γ′-Fe4N (Pm-3m): theory against experiment

Bulk modulus
- calculated, r²SCAN: 203 GPa
- experiment: 155 GPa (high-pressure X-ray diffraction at room temperature)
- experiment: 144.4 GPa (cubic, powder, 300 K, synchrotron XRD in diamond anvil cell)

Young's modulus
- calculated, r²SCAN: 58 GPa
- experiment: 159 GPa (powder, nanoindentation)

Formation energy
- calculated, GGA-PBEsol: -0.071 eV/atom
- calculated, optB88-vdW: -0.084 eV/atom
- calculated, AM05: -0.042 eV/atom
- calculated, vdW-DF-cx: -0.095 eV/atom
- calculated, revTPSS: -0.001 eV/atom
- calculated, SevenNet-0 (machine-learned potential): -0.036 eV/atom
- calculated, r²SCAN: -0.06 eV/atom
- calculated, HSE: -0.061 eV/atom
- calculated, GGA-PBE: -0.032 eV/atom
- calculated, vdW-DF2: 0.02 eV/atom
- calculated, LAK: 0 eV/atom
- calculated, BEEF-vdW, with its ensemble's spread: -0.006 eV/atom
- calculated, PBE0: -0.063 eV/atom
- calculated, DFT-LDA: -0.085 eV/atom
- experiment: -10.67 kJ/mol, or -0.02212 eV/atom (formation enthalpy, 298 K)
- experiment: -2.6 kcal/mol, or -0.0225 eV/atom (formation enthalpy, γ' face-centred cubic)
- experiment: -10.9 kJ/mol, or -0.0226 eV per atom (formation enthalpy, at 298 K)

Density
- calculated, GGA-PBE: 7.24 g/cm³
- calculated, r²SCAN: 7.24 g/cm³
- calculated, GGA-PBEsol: 7.537 g/cm³
- experiment: 7.21 g/cm³ (roaldite, γ')
- experiment: 7212 kg/m³, or 7.212 g/cm³ (E2_1 cubic)

Net moment
- calculated, revTPSS: 2 μB/atom
- calculated, BLYP: 2.004 μB/atom
- calculated, PBE0: 2.282 μB/atom
- calculated, AM05: 1.448 μB/atom
- calculated, r²SCAN: 2.18 μB/atom
- calculated, GGA-PBE: 1.994 μB/atom
- calculated, HSE: 2.261 μB/atom
- calculated, DFT-LDA: 2.03 μB/atom
- calculated, vdW-DF3-opt2: 1.904 μB/atom
- calculated, optB88-vdW: 1.958 μB/atom
- calculated, B3LYP: 2.194 μB/atom
- calculated, revPBE+D3: 1.98 μB/atom
- calculated, GGA-PBEsol: 1.542 μB/atom
- calculated, LAK: 2.238 μB/atom
- experiment: 1.8 μB (saturation moment per atom, approximate, magnetometer)

Lattice constant a
- calculated, revPBE: 3.816 Å
- calculated, r2SCAN+D4: 3.782 Å
- calculated, LAK: 3.86 Å
- calculated, r2SCAN+D3: 3.779 Å
- calculated, r2SCAN-L: 3.801 Å
- calculated, optB88-vdW: 3.782 Å
- calculated, DFT-LDA: 3.622 Å
- calculated, BLYP: 3.845 Å
- calculated, GGA-PBEsol: 3.685 Å
- calculated, vdW-DF2: 3.882 Å
- calculated, r2SCANh: 3.801 Å
- calculated, GGA-PBE: 3.79 Å
- calculated, r²SCAN: 3.793 Å
- calculated, RPBE: 3.826 Å
- experiment: 3.791 Å (γ', near its stability limit)